CdTe (P63mc, 4 atoms per cell) by measurement -> unit cell volume 135.1 Å³, or 33.78 Å³ per atom
Co2NbSn (Fm-3m, 16 atoms per cell, 298 K) by measurement -> unit cell volume 232.9 Å³, or 14.56 Å³ per atom
H9C4N2O3 (P21/c, 72 atoms per cell, 100 K, diffraction) by measurement -> unit cell volume 624.1 Å³, or 8.67 Å³ per atom
ThBi (Pm-3m, 2 atoms per cell, quoted from Borzone et al.) by measurement -> unit cell volume 59.73 Å³, or 29.87 Å³ per atom